Calculated properties

According to HSE06, hexagonal SiSn in P63mc has an elastic constant C33 of 139.0 GPa, an elastic constant C44 of 37.23 GPa, a Poisson's ratio (Hill) of 0.229, an estimated Vickers hardness (empirical correlation) of 6.498 GPa, a speed of sound (longitudinal, polycrystalline) of 5.214 km s⁻¹ and a polycrystalline transverse sound velocity of 3.093 km s⁻¹. According to HISS, hexagonal Hf4GaGeC2 in P-6m2 has a calculated bandgap of 0.00 eV. At the r2SCAN level, tetragonal Li2CdHfF8 in I-4 shows a conduction-band effective mass of 0.76 m_0. According to r2SCAN, orthorhombic Al2B3As3Sb2 in Imm2 has a calculated bandgap of 0.00 eV. In the lab, Pb2V2O7 (P21/c) shows a volume of 14.87 Å³/atom (diffraction). At the r2SCAN+U+rVV10 level, chervetite (lead pyrovanadate) shows a V/N of 14.6 A^3/atom. According to r2SCAN, LuTiO3Cl in C2/m (at 300 K) has a median phonon MFP for thermal transport of 20 nm, a v_median of heat-carrying phonons of 2.6 km s⁻¹ and a median phonon lifetime (heat-carrying modes) of 8.2 ps. According to r2SCAN, orthorhombic La2AgBiS5 in Pnma has a mean Ag on-site force constant of 48 N/m, a mean La on-site force constant of 101 N/m, a mean Bi on-site force constant of 108 N/m and a mean S on-site force constant of 89 N/m. At the r2SCAN+rVV10 level, tetragonal tantalum tetratelluride in P4/mcc shows an elongation of the crystal's equilibrium form of 1.44, a degree of flatness of the equilibrium particle shape of 1, a fractional area of the dominant set of symmetry-equivalent faces on the Wulff polyhedron of 45 %, a weighted surface energy of the Wulff shape of 0.29 J/m^2, a formation energy of a 5 nm nanoparticle of -0.209 eV atom⁻¹ and a Wulff crystal sphericity of 0.92. At the r2SCAN+U level, ZnMnIn2O6 in R3 shows a Curie point T_c of 7.5 K, a T_ord (mean field) of 12 K, a Curie–Weiss temperature of 12 K, a magnon bandwidth of 5.1 meV, a spin wave stiffness D of 4.7 meV Å² and a magnetic exchange stiffness (A_ex) of 0.05 pJ/m. According to r2SCAN, tetragonal NaNiGa2Al4 in P4/mmm has a ρ_ph(300 K) along the best-conducting direction (r2SCAN) of 8.83 micro-ohm cm, a ρ_max/ρ_min over crystal directions in r2SCAN of 2.01, a phonon contribution to the resistivity at 77 K (Ziman formula, r2SCAN meta-GGA) of 1.30 micro-ohm cm, a temperature coefficient of the phonon-limited resistivity at 300 K in r2SCAN of 0.385 % per K, a τ_Drude (300 K, r2SCAN) of 13.6 fs and a r2SCAN plasma frequency of 5.83 eV. According to r2SCAN, the (001) surface of HfAs in Cmcm (10.9 Å film) has an E_vac − E_F of 3.09 eV. According to r2SCAN, cubic vanadium disulfide in Pa-3 has a V/N of 17.1 A^3/atom. At the r2SCAN level, orthorhombic Pd2MnSi in Cmcm shows a magnetic moment of 1.07 μB per atom. At the HSE06 + spin-orbit coupling level, holes in monoclinic AgAlGe2O6 in C2/c shows a (S²σ/τ)_max at T = 300 K of 5.8 ×10¹⁰ W/(m K² s), a (S²σ/τ)_max at T = 600 K of 8.0 ×10¹⁰ W/(m K² s) and a (S²σ/τ)_max at T = 900 K of 7.7 ×10¹⁰ W/(m K² s). At the r2SCAN + spin-orbit coupling level, n-type conduction in monoclinic SrLa2F8 in Cm (remark: The electrons are so heavy that they may hop rather than move in bands, which the calculation assumes) shows a S (900 K, doping 1e+18 cm⁻³) of -969 μV K⁻¹, a S (900 K, doping 1e+19 cm⁻³) of -770 μV K⁻¹, a S (900 K, doping 1e+20 cm⁻³) of -572 μV K⁻¹ and a S (900 K, doping 1e+21 cm⁻³) of -373 μV K⁻¹. At the r2SCAN level, WRuB in Pnma shows a Fermi-level DOS including spin-orbit effects of 0.44 per eV per atom and a binding energy per atom relative to free atoms (SOC included) of 6.85 eV atom⁻¹.